Computed values

tetragonal V3Mn2Al [P4mm] by r²SCAN → Curie temperature 1750 K, mean field temperature 2560 K, Curie Weiss temperature -3300 K, magnon bandwidth 749 meV
Pb replacing Ge or Si at the interface between Ge and the Si(001) substrate, 0.84×10¹⁴ per cm² by r²SCAN → segregation energy (from the interior of Si) -0.05 eV, segregation energy (from the interior of Ge) -0.01 eV, shift of the band offsets (Ge less Si) -0.01 eV
rhombohedral SrZnCr2O8 [R-3] by r²SCAN → electron mass (in the ab plane) 4.2 m_e, electron mass (along c) 13 m_e
cubic Ba2WTiO6 [Fm-3m] by HISS → density of states within about 0.2 eV of the Fermi level 0.248 states/eV per atom
Ba4SbTe2I [P2/m] by HSE06 → calculated least direct gap 0.87 eV, calculated band gap with spin-orbit coupling 0.72 eV, calculated least direct gap with spin-orbit coupling 0.72 eV
tetragonal La6Au3N2 [I4/mmm] by r²SCAN → states at Fermi level with spin-orbit coupling 1.09 per eV per atom
monoclinic Sr2PtAu2 [C2/m] by r²SCAN → nearest neighbours (Pt–Au) 2.69 Å, nearest neighbours (Sr–Pt) 3.14 Å
BaCuZnSi2 [I-4m2] by r²SCAN → unscreened plasma energy of free electrons 4.65 eV, least unscreened plasma energy over polarisations 4.34 eV, lowest plasmon 12.73 eV, sunlight absorbed by an opaque piece 50 %, daylight through a 10 nm film 29 %, width of hyperbolic range 0.00 eV
Ta5Al3C [P63/mcm], (11-22) surface by r²SCAN → surface energy 2.6 J/m2
tetragonal ZrS [P4/nmm] by GFN1-xTB (tight binding) → density of states within about 0.2 eV of the Fermi level 3.750 states/eV per atom, mean Fermi velocity 0.789 10⁵ m/s
Sr3AlAs3 [Cmce], Mg on Al's site by r²SCAN+rVV10 with HSE06 band edges (remark: further charges may be stable) → emission width at 300 K (electron capture at charge 0) 0.28 eV
CrMnZn [Imm2] by r²SCAN → interband ε2 (3 eV) 21, interband ε2 (5 eV) 7.3
orthorhombic YTeF [Pnma], on the lattice of YSeF by PBEsol → calculated band gap 1.1 eV
orthorhombic ZnBeS2 [Pmn2_1] by r²SCAN → highest phonon frequency 610 cm-1, highest longitudinal phonon frequency at gamma 610 cm-1, mean phonon frequency 302 cm-1, Debye temperature of the mean phonon frequency 580 K, widest phonon gap 70 cm-1, zero point energy 56.2 meV/atom
tetragonal Ni12P5 [I4/m] by r²SCAN → mean Bader charge (Ni) 0.17 e, mean Bader charge (P) -0.40 e
orthorhombic Rb3Au7 [Cmmm] by r²SCAN → volume 28 Å³/atom [experimental value: volume 26.89 Å³/atom (diffraction)]